Compound & Space group & System & Functional & Remark & Result & experiment \\
\hline
Ge₇Sn & P4̄3m, cubic & at 600 kelvin & DFT (r2SCAN) & - & median free path of the heat carriers 130 nm; v_median of heat-carrying phonons 2.6 km/s; τ_median of heat-conducting phonons 49 ps & - \\
Ti3VTe8 & R-3m & - & r2SCAN+rVV10 & - & resistivity–mean free path product along the worst axis 318 ×10⁻¹⁶ Ω m²; degree of transport spin polarisation -59 % & - \\
OV & Pmmn, orthorhombic & - & r2SCAN+U & - & mean force-constant self-term for V 226 N/m; mean force-constant self-term for O 186 N/m & - \\
tetragonal O₃PbTi & - & uniaxial strain ε = -1.2% along [100] & MS-B86bl & - & volume per atom 13.9 Å³ per atom & unstrained O3PbTi (P4mm): volume 12.63 Å³/atom (diffraction) \\
Ta2Zr3VN6 & P-6m2 & - & DFT (r2SCAN) & - & crystallographic density Dx 9.719 g/cc; average nearest-neighbor distance 2.208 angstrom; cell length a 3.042 angstrom; lattice constant c 16.42 angstrom; mean Zr-site bond distance (CN = 6) 2.261 angstrom & - \\
MoSe₆W₂ & P6̄m2, hexagonal & V_Mo center & hybrid DFT (HSE06) & - & (+/0) level relative to the valence band maximum 0.13 eV; (+/0) level's depth below the conduction band minimum 1.40 eV; (0/-) level relative to the valence band maximum 0.45 eV; (0/-) level's depth below the conduction band minimum 1.08 eV; (-/2-) level relative to the valence band maximum 1.00 eV; (-/2-) level's depth below the conduction band minimum 0.53 eV & - \\
PtAu2Ga6 & Immm & - & DFT (r2SCAN) & - & resistivity–mean free path product along the worst axis 10.9 ×10⁻¹⁶ Ω m² & - \\
Co(0001) contact to single-layer MoS₂ & - & - & r2SCAN+rVV10 with HSE06 band edges & this method failed a lab check: a barrier's change between two contacts, against spectra & n-type SBH 0.696 eV; p-type SBH 1.38 eV & - \\
Ba₄MgN₆Si₂ & Fddd, orthorhombic & at 300 kelvin & DFT (r2SCAN) & - & median free path of the heat carriers 6.5 nm; v_median of heat-carrying phonons 2.6 km/s; τ_median of heat-conducting phonons 3.4 ps & - \\
B2 TcTi(1 0 0) surface & - & - & DFT (r2SCAN) & - & E_surf 2.77 J/m^2 & - \\
CuB(S₀.₈₉₀₅Se₀.₁₀₉₅)₂ & I4̄2d, tetragonal & random alloy & DFT (r2SCAN) & - & average boron–sulfur nearest-neighbour (NN) separation 1.95 angstrom; average boron–selenium nearest-neighbour (NN) separation 2.07 angstrom & - \\
TaN(101̄0) [P6̄m2]/InSe(0001) [P6₃/mmc] stack & - & - & r2SCAN+rVV10 & this method failed a lab check: work of separation & work of separation 0.32 J/m^2 & - \\